Calculated properties

With r2SCAN meta-GGA, we obtain for Sr3NbN3 [P63/m] an average partial charge on strontium by Bader partitioning of 1.42 e, an average partial charge on niobium by Bader partitioning of 1.20 e and an average partial charge on nitrogen by Bader partitioning of -1.82 e.

Calculations on hexagonal ScAuSn [P6₃mc] with r2SCAN meta-GGA yield a number of electrons in occupied 3d states per Sc atom of 1.9, an occupied Sc 3d band center relative to the Fermi level of -2.57 eV, a number of electrons in occupied 5d states per Au atom of 9.6, an occupied Au 5d band center relative to the Fermi level of -5.90 eV, a number of electrons in occupied 5s states per Sn atom of 1.5 and an occupied Sn 5s band center relative to the Fermi level of -8.47 eV.

Calculations on monoclinic BaRh₄S₈ [C2/m] with r2SCAN meta-GGA yield a number of electrons in occupied 5p states per Ba atom of 6.0, a centroid of the occupied Ba 5p PDOS (E_VBM = 0) of -13.08 eV, a number of electrons in occupied 4d states per Rh atom of 7.8, a centroid of the occupied Rh 4d PDOS (E_VBM = 0) of -2.79 eV, a number of electrons in occupied 3p states per S atom of 4.5 and a centroid of the occupied S 3p PDOS (E_VBM = 0) of -3.55 eV.

With HSEsol, we obtain for triclinic ordered Mo₀.₈W₀.₂ [P1̄] an average volume per atom of 15.2 Å³/atom.

Calculations on In2Ga3As2Sb3 [Imm2] with DFT-LDA yield an average volume per atom of 27.7 Å³/atom.

With r2SCAN meta-GGA, we obtain for monoclinic LiLaS₂ [P2₁/c] a conduction-band density-of-states effective mass of 0.90 m₀, a N_C (300 K) of 2.1e+19 cm⁻³, an E_CB2 − E_CB1 of 0.33 eV, an effective mass (holes) of 0.79 m₀, a valence band DOS mass of 1.0 m₀ and an effective density of states in the valence band at 300 K of 2.6e+19 cm⁻³.

Calculations on Li4HfS4 [C2/m] with r2SCAN shifted to the HSE06 gap yield a calculated energy difference ΔE (absorption onset minus band gap) of 0.05 eV, an absorption threshold for vertical transitions at α = 10 μm⁻¹ of 3.66 eV, a direct absorption coefficient at 589 nm of 0.00 per μm and a photovoltaic efficiency limit of a 0.5 μm film from direct optical transitions of 14.4 %.

Calculations on amorphous LaHfSiZrOx (La:Hf:Si:Zr = 39:25:24:12) with r2SCAN with HSE06's shift (remark: a learned potential made the glass) yield a calculated band gap energy by the Tauc method of 5.657 eV and a refractive index n at λ = 633 nm of 1.946.

Calculations on tetragonal MnPd₆Ge [P4/mmm] with r2SCAN meta-GGA yield a bare conduction-electron plasma energy E_p of 4.40 eV, a minimum unscreened ħω_p over polarizations of 4.20 eV, a plasmonic figure of merit −ε′/ε″ at 633 nm of 0.01, a solar absorptance of an opaque sample of 37 %, a VLT (10 nm film) of 17 % and a spectral extent of optical hyperbolicity of 0.00 eV.

With r2SCAN meta-GGA, we obtain for the (11-20) surface of InCrO3 [R3c] a surface energy of 1.65 J m⁻².

With r2SCAN meta-GGA, we obtain for tetragonal ScTi₂Mo [P4/mmm] a mean-field transition temperature T_MF of 385 K and an asymptotic Curie temperature of 280 K.

With r2SCAN meta-GGA, we obtain for monoclinic Sc₈Co₂Bi [C2/m] an average volume per atom of 21.9 Å³/atom.

Calculations on cubic LaCu₃Cr₄O₁₂ [Im3̄] with r2SCAN+U yield an average volume per atom of 9.8 Å³/atom.

With a hybrid's calculation of manganese's light (HSE06 ΔSCF on r2SCAN+U's structure, scaled to measurement), we obtain for tetragonal Ba₂CaWO₆ (barium calcium tungstate) [I4/m] a Mn²⁺ emission energy of 2.053 eV.

With r2SCAN with HSE06 band edges, we obtain for a N_B center in monoclinic Ga₇BN₈ [Cm] a ZPL energy for hole capture by the -1 charge state of 2.09 eV, a relaxation energy for hole capture in charge state -1 of 0.90 eV, an avg. phonon energy (h⁺ capture at q = -1) of 56 meV, a ΔE_b (classical, nonradiative hole capture, q = -1) of 0.39 eV, a PL band maximum ħω_max for radiative capture of a VBM hole in charge state -1 of 1.18 eV and a photoluminescence linewidth at 300 K for recombination of a valence-band hole with the defect in charge state -1 of 0.59 eV.

With r2SCAN meta-GGA, we obtain for tetragonal AlTi₂Nb₂N₅ (110) [I4/mmm] a work function φ of 2.88 eV.

With r2SCAN+U, we obtain for rhombohedral FeU₃(PO₄)₆ [R3] a number of electrons in occupied 3d states per Fe atom of 5.5, a centroid of the occupied Fe 3d PDOS (E_VBM = 0) of -5.71 eV, a number of electrons in occupied 6d states per U atom of 1.6, a centroid of the occupied U 6d PDOS (E_VBM = 0) of -4.36 eV, a number of electrons in occupied 5f states per U atom of 2.4 and a centroid of the occupied U 5f PDOS (E_VBM = 0) of -1.53 eV.

With GGA-PBEsol, we obtain for orthorhombic MgGeO₃ (magnesium metagermanate) [Pbca] a lowest optical phonon frequency at Γ (imaginary shown as negative) of 55.57 cm^-1.

Calculations on BaIrNiGa [R3m] with HSE06 hybrid DFT yield a lowest optical phonon frequency at Γ (imaginary shown as negative) of 48.61 cm^-1.

Calculations on tetragonal BaMg₂Hf₂O₇ [I4/mmm] with r2SCAN shifted to the HSE06 gap yield an absorption threshold for vertical transitions at α = 1 μm⁻¹ of 5.69 eV, a calculated energy difference ΔE (absorption onset minus band gap) of 0.48 eV, an absorption threshold for vertical transitions at α = 10 μm⁻¹ of 6.26 eV, a direct absorption coefficient at 589 nm of 0.00 per μm and a photovoltaic efficiency limit of a 0.5 μm film from direct optical transitions of 0.0 %.

With r2SCAN + SOC, we obtain for monoclinic Au₂P₃ [C2/m] (remark: The undoped crystal's own electrons and holes change the coefficient by 10 μV/K or more up to 10²⁰ per cm³ at 300 K, up to 10²⁰ at 600 K and up to 10²⁰ at 900 K, and the second set's often at heavier doping and lower temperature too. Those values hang on the overlap, and on giving electrons and holes the same relaxation time. r2SCAN can close a real gap. HSE06 gives these bands no gap) an intrinsic σ/τ along the most conductive axis at 300 K of 25 ×10¹⁸ per Ω m s, an intrinsic σ/τ along the most conductive axis at 600 K of 28 ×10¹⁸ per Ω m s, an intrinsic σ/τ along the most conductive axis at 900 K of 32 ×10¹⁸ per Ω m s, an undoped σ/τ along the second-best conducting axis at 300 K of 7.0 ×10¹⁸ per Ω m s, an undoped σ/τ along the second-best conducting axis at 600 K of 8.2 ×10¹⁸ per Ω m s and an undoped σ/τ along the second-best conducting axis at 900 K of 10 ×10¹⁸ per Ω m s.

With r2SCAN+rVV10, we obtain for PbBrF(001) (P4/nmm) deposited on HfO₂(001) (P4₂/nmc) a work of separation of 0.22 J m⁻², a shortest distance across the interface of 3.05 Å and an interface dipole Δ of -0.18 eV.

Calculations on tetragonal Zr₄RhGe (100) [I422] (13.1 Å film) with HSE06 hybrid DFT yield a calculated band gap of 0.00 eV.

With r2SCAN+rVV10, we obtain for C12H24Cl2CuN4O18Sr2 [P-1] a magnetic moment on the copper atom of 0.68 Bohr magnetons.

With r2SCAN meta-GGA, we obtain for β-molybdenum monoboride [Cmcm] (at 300 K) a third-order force as a percentage of the second-order force for classical thermal displacements of 12, a percentage of the inverse lifetime of heat-carrying phonons due to four-phonon collisions of 2 and a percentage contribution of tunneling to thermal conductivity of 0.00.

With HSE06 hybrid DFT, we obtain for orthorhombic TaNb₃O₈F₄ [Pmm2] a formation energy per atom of -3.04 eV atom⁻¹.

With r2SCAN meta-GGA, we obtain for tetragonal ScRu₄Sn₃ [I4/mmm] a Fermi-level density of states of 0.18 per eV per atom.

Calculations on cubic C₃H₃MnNaO₆ [P2₁3] with r2SCAN+U+rVV10 yield an electron band mass of 23.00 m₀.

With r2SCAN + SOC, we obtain for valence-band holes in hexagonal CaZnOSe [P6₃mc] a maximum S²σ/τ at 300 K for abs(S) ≥ 100 μV/K of 4.3 ×10¹⁰ W/(m K² s) and a maximum S²σ/τ at 600 K for abs(S) ≥ 100 μV/K of 19 ×10¹⁰ W/(m K² s).

Calculations on Nd2Br3 [C2/m] with r2SCAN+rVV10 (remark: 4f levels left out) yield a distance to the convex hull of 0.0 meV per atom and a density ρ of 5.49 g/cm^3.

Calculations on a Ni_Ti center in cubic strontium titanate (in the growth that favours it most) with r2SCAN with HSE06 band edges (remark: further charges may be stable; The perfect crystal gains by a distortion that a defect or a carrier set off in another calculation, so it is probably unstable at 0 K, and these numbers are for the undistorted form) yield a formation energy at the VBM for charge state 0 of 0.61 eV, a formation energy at the VBM for charge state -1 of 2.10 eV and a formation energy at the VBM for charge state -2 of 3.59 eV.

With r2SCAN+rVV10, we obtain for TaSi₂(101̄0) (P6₄22) deposited on BeO(112̄0) (P6₃mc) (remark: this method failed a lab check: work of separation) a work of separation of 0.93 J m⁻².